{"compound": "Ca3RuO6", "space_group": "R-3", "method": "DFT (r2SCAN)", "remark": "may be too low, without LO-TO splitting", "upper limit of the phonon spectrum [cm-1]": 710}
{"compound": "tetratin triphosphide (Sn4P3)", "space_group": "R-3m", "method": "DFT (r2SCAN)", "upper limit of the phonon spectrum [cm-1]": 255, "average phonon frequency [cm-1]": 146, "equivalent Debye temperature for the first phonon frequency moment [K]": 280, "largest frequency gap in the phonon band structure [cm-1]": 16, "zero-point energy (ZPE) [meV per atom]": 27.2, "specific heat c_v at 298 K [J g⁻¹ K⁻¹]": 0.293}
{"compound": "rock-salt titanium carbide", "space_group": "Fm-3m", "method": "DFT (r2SCAN)", "upper limit of the phonon spectrum [cm-1]": 743, "average phonon frequency [cm-1]": 450, "equivalent Debye temperature for the first phonon frequency moment [K]": 863, "largest frequency gap in the phonon band structure [cm-1]": 46, "zero-point energy (ZPE) [meV per atom]": 83.7, "specific heat c_v at 298 K [J g⁻¹ K⁻¹]": 0.566, "experiment": "Debye temperature 935 K (single crystal, 295 K, from elastic constants, ultrasonic coherent pulse/cw velocities along [110])"}
{"compound": "Rb2O2H2SeCl4", "space_group": "Cmc21", "method": "DFT (r2SCAN)", "upper limit of the phonon spectrum [cm-1]": 3804, "average phonon frequency [cm-1]": 435, "equivalent Debye temperature for the first phonon frequency moment [K]": 834, "largest frequency gap in the phonon band structure [cm-1]": 2060, "zero-point energy (ZPE) [meV per atom]": 80.9, "specific heat c_v at 298 K [J g⁻¹ K⁻¹]": 0.539}
{"compound": "3R-tantalum diselenide", "method": "r2SCAN+rVV10", "remark": "may be too low, without LO-TO splitting", "upper limit of the phonon spectrum [cm-1]": 269}
{"compound": "LiInO2", "space_group": "I41/amd", "method": "DFT (r2SCAN)", "upper limit of the phonon spectrum [cm-1]": 672, "highest longitudinal-optic mode frequency at the Brillouin zone centre [cm-1]": 672, "average phonon frequency [cm-1]": 310, "equivalent Debye temperature for the first phonon frequency moment [K]": 595, "largest frequency gap in the phonon band structure [cm-1]": 0, "zero-point energy (ZPE) [meV per atom]": 57.7}
{"compound": "K2VAs2", "space_group": "Ibam", "method": "r2SCAN+rVV10", "remark": "may be too low, without LO-TO splitting", "upper limit of the phonon spectrum [cm-1]": 356}
{"compound": "cubic K3Sb", "space_group": "Fm-3m", "method": "r2SCAN+rVV10", "upper limit of the phonon spectrum [cm-1]": 145, "highest longitudinal-optic mode frequency at the Brillouin zone centre [cm-1]": 132}
{"compound": "pyrochlore calcium pyroantimonate", "method": "DFT (r2SCAN)", "upper limit of the phonon spectrum [cm-1]": 830, "average phonon frequency [cm-1]": 373, "equivalent Debye temperature for the first phonon frequency moment [K]": 715, "largest frequency gap in the phonon band structure [cm-1]": 61, "zero-point energy (ZPE) [meV per atom]": 69.3, "specific heat c_v at 298 K [J g⁻¹ K⁻¹]": 0.475}
{"compound": "BaMgSe2", "space_group": "Pnma", "method": "r2SCAN+rVV10", "upper limit of the phonon spectrum [cm-1]": 322, "highest longitudinal-optic mode frequency at the Brillouin zone centre [cm-1]": 322, "average phonon frequency [cm-1]": 136, "equivalent Debye temperature for the first phonon frequency moment [K]": 262, "largest frequency gap in the phonon band structure [cm-1]": 20, "zero-point energy (ZPE) [meV per atom]": 25.4}
{"compound": "SrZnSb", "space_group": "C2/m", "method": "r2SCAN+rVV10", "upper limit of the phonon spectrum [cm-1]": 192, "average phonon frequency [cm-1]": 112, "equivalent Debye temperature for the first phonon frequency moment [K]": 216, "largest frequency gap in the phonon band structure [cm-1]": 7, "zero-point energy (ZPE) [meV per atom]": 20.9, "specific heat c_v at 298 K [J g⁻¹ K⁻¹]": 0.265}
{"compound": "SrSc2Si3O10", "space_group": "P21/m", "method": "DFT (r2SCAN)", "upper limit of the phonon spectrum [cm-1]": 1100, "highest longitudinal-optic mode frequency at the Brillouin zone centre [cm-1]": 1100, "average phonon frequency [cm-1]": 466, "equivalent Debye temperature for the first phonon frequency moment [K]": 894, "largest frequency gap in the phonon band structure [cm-1]": 112, "zero-point energy (ZPE) [meV per atom]": 86.7}